crystal	space group	case	theory	remark	result	observed
CaIn2O4	#227	p-type transport	r²SCAN + spin-orbit coupling	-	highest power factor over relaxation time (300 K) 38 ×10¹⁰ W/(m K² s); highest power factor over relaxation time (600 K) 42 ×10¹⁰ W/(m K² s); highest power factor over relaxation time (900 K) 39 ×10¹⁰ W/(m K² s)	-
Cr2Pd9Te	#123	-	DFT (r2SCAN)	-	states at Fermi level with spin-orbit coupling 1.14 per eV per atom	-
half-Heusler TiIrAs	#216	-	DFT (PBEsol)	doubtful	mean electron mass 0.25 electron masses	-
RuRh2Pt6	#12	-	DFT (r2SCAN)	-	plasma frequency 4.60 eV; rms Fermi velocity 2.90 ×10⁵ m/s; resistivity times mean free path 7.65 ×10⁻¹⁶ Ω m²; lowest plasma frequency 4.10 eV; highest plasma frequency 5.14 eV; resistivity times mean free path along best axis 6.45 ×10⁻¹⁶ Ω m²	-
YPd2In	Fm-3m	-	DFT (r2SCAN)	-	absorption of a small sphere in water (400 to 700 nm) 32 μm²/μm³; absorption of a small sphere in water (700 to 1350 nm) 3.4 μm²/μm³	-
NaTmO2	#166	-	hybrid DFT (HSE06)	4f levels left out	computed least direct gap 5.94 eV; computed band gap with spin-orbit coupling 5.90 eV	-
hexagonal BeO(10-10) grown on tetragonal CdSiAs2(110)	-	-	r²SCAN+rVV10	-	work of separation 0.707 J/m²; shortest distance across 1.81 Å; interface dipole -0.841 eV	-
Mn2Cm3Sb3O14	#166	-	r²SCAN+U	-	nearest neighbours (Sb–O) 1.94 Å; nearest neighbours (Mn–O) 2.02 Å; nearest neighbours (Cm–O) 2.35 Å	-
SrPd2As2	#139	-	DFT (r2SCAN)	metallic, and in good metals electrons carry most of the heat	electronic thermal conductivity by Wiedemann Franz at 300 K 24 W/(m K); bulk over shear modulus 3.30; longitudinal sound speed 3.95 km/s; transverse sound speed 1.84 km/s; mean sound speed 2.07 km/s; Debye temperature 223 K; minimum lattice thermal conductivity 0.56 W/(m K)	Debye temperature 298 K (ThCr2Si2-type, collapsed tetragonal, single crystal, calorimetric, low-temperature heat capacity)
LaNaSeTe	#166	-	hybrid DFT (HSE06)	-	mean electron mass 1.20 electron masses	-
Hg2SeAt	#5	-	r²SCAN+rVV10	-	energy above hull 30 meV/atom; density 8.42 g/cm³; formation energy with spin-orbit coupling -0.166 eV/atom	-
Sr6CdHf(BO3)6	#148	-	r²SCAN shifted to the HSE06 gap	-	onset of direct absorption at 1 per μm 6.59 eV; computed onset above band gap 0.58 eV; onset of direct absorption at 10 per μm 6.78 eV; direct absorption at 589 nm 0.00 per μm; efficiency of an ideal solar cell 0.5 μm thick by direct absorption 0.0 %	-
CoUS3	Pnma	-	DFT (r2SCAN)	-	elastic constant (C11) 120 GPa; elastic constant (C12) 70.4 GPa; elastic constant (C13) 59.5 GPa; elastic constant (C22) 171 GPa; elastic constant (C23) 63.0 GPa; elastic constant (C33) 98.9 GPa	-
Rb2CuCrSe4	#70	-	r²SCAN+rVV10	-	energy of formation -0.9 eV per atom	-
ScCu2In	#194	-	DFT (r2SCAN)	-	permittivity at 633 nm (ε1) -0.88; permittivity at 633 nm (ε2) 23	-
CdIrTeO6	P-31c	-	DFT (r2SCAN)	-	net moment 0.1 μB per atom	-